Simulation summary

* beryllium tungstate (#141): r²SCAN crystal density 7.91 g/cm³, decomposition energy ΔE$_d$ (compound minus competing phases) 97 meV per atom, cohesive energy of the solid 6.29 eV atom⁻¹
* titanium trisulphide (#11): HSE06+D3(BJ) calculated largest gap near E$_F$ 1.056 eV, calculated energy separation between the highest filled and lowest empty states 1.056 eV; vs observed: band gap 1.3 eV
* Co$_3$Lu/a-SiO$_2$ interface: r²SCAN (remark: a learned potential made the glass) effective work function of the metal on the dielectric 3.56 eV, work function Φ of the detached electrode 3.08 eV, unrelaxed work of separation 1.93 J/m^2
* ScGaTeO$_6$ (#163), at T = 600 K: r²SCAN force from third-order IFCs as % of that from second-order IFCs at classical thermal displacements 18, four-phonon scattering as a percentage of all scattering of heat-carrying phonons 5, off-diagonal contribution to lattice thermal conductivity in percent 10
* EuPd$_2$Sb$_2$ (#129): HSE06 calculated VBM–CBM gap 0.00 eV; vs observed: band gap 0 eV (metallic, no gap)
* ZnIn$_4$P$_4$S (#160), temperature: 300, grain: 20: Boltzmann equation in PET-MAD, on a structure that the potential relaxed and DFT didn't mean phonon thermal conductivity κ$_{ph}$ at 300 K and 20 nm grain size from the Boltzmann transport equation with a machine-learned interatomic potential 2.39 W m-1 K-1
* Li$_5$Mn$_3$Cr$_2$O$_{10}$ (#2): r2SCAN+U principal component of the electric field gradient at the chromium site 1.48 ×10²¹ V/m², quadrupole asymmetry parameter for chromium 0.60, magnitude of e²qQ/h at the Cr site 5.38 MHz, frequency of the uppermost Cr NQR line 2.85 MHz
* CoFeO(PO$_4$) (#62): r2SCAN+U electron effective mass along [010] 11 m_0
* KMo$_3$Te$_3$ (#176): r²SCAN atomic volume 27.4 Å^3/atom
* Mn$_5$SiB$_2$ (#140), gap: HSE06, wavelength: 248, period: 100, width: 30, height: 150: an index that was given by hand (remark: with an index that was given by hand) wire grid polarizer contrast ratio at 248 nm 26.2 dB, WGP transmittance at 248 nm 46 %, index of refraction of the film at 248 nm 1.82, k (film, λ = 248 nm) 2.19
* Te (P212121): r2SCAN+D3(BJ) (remark: doubtful) energy per atom referenced to the P41 structure -2.66 meV per atom
* Au(111) [Fm-3m]/NiCl$_2$(0001) [R-3m]: r2SCAN+rVV10 (remark: this method failed a lab check: work of separation) work of separation W$_{sep}$ 0.405 J/m^2
* tetragonal Cs2PdI2Cl4 (I4/mmm, No. 139): r²SCAN hole Fröhlich mass 1.7 m_0, m$_e$* (Fröhlich model) 0.36 m_0
* La2O3 (R-3c), (10-14) surface: r2SCAN+rVV10 surface energy σ 1.10 J/m^2
* Sn3O4 (Pbam), at 300 K: r²SCAN intragrain lattice thermal conductivity along a for a grain size of 100 nm 1.6 W m-1 K-1, intragrain lattice thermal conductivity along b for a grain size of 100 nm 2.9 W m-1 K-1, lattice thermal conductivity along the c axis within a single 100 nm grain 8.7 W m-1 K-1
* Ba3SrSi2 (Pmc21), holes: r2SCAN + SOC (remark: The undoped crystal's own electrons and holes change the coefficient by 10 μV/K or more up to 10¹⁹ per cm³ at 600 K and up to 10²⁰ at 900 K, and the second set's often at heavier doping and lower temperature too. Those values, of which some even have their sign reversed, hang on the gap, and on giving electrons and holes the same relaxation time. r2SCAN usually makes a gap too narrow. HSE06 gives these bands a gap of 0.60 eV) Seebeck coefficient at 900 K and a carrier concentration of 1e+18 cm⁻³ -102 uV/K, Seebeck coefficient at 900 K and a carrier concentration of 1e+20 cm⁻³ 296 uV/K, Seebeck coefficient at 900 K and a carrier concentration of 1e+21 cm⁻³ 155 uV/K